[measured] DyMnO3 (orthorhombic distorted perovskite, Pnma, 20 atoms per cell, Pbnm setting, quoted from earlier structural work): conventional cell volume = 227.2 Å³
[measured] Al3Zr (tetragonal, I4/mmm, 16 atoms per cell): conventional cell volume = 279.1 Å³
[measured] Fe2S3O12 (R-3, hexagonal axes, 102 atoms per cell, diffraction): conventional cell volume = 1301 Å³
[measured] Na2Te (CaF2 type, Fm-3m, 12 atoms per cell): conventional cell volume = 392.2 Å³
[measured] CrCoPt2 (P4/mmm, Z = 1, diffraction): conventional cell volume = 54.63 Å³
[measured] CaCO3 (calcite, R-3c, hexagonal axes, Z = 6): conventional cell volume = 368.1 Å³
[measured] C10H8CdI2N2 (Cmmm, 46 atoms per cell, 150 K, diffraction): conventional cell volume = 646.2 Å³
[measured] VSi2 (C40, P6222, Z = 3): conventional cell volume = 114.5 Å³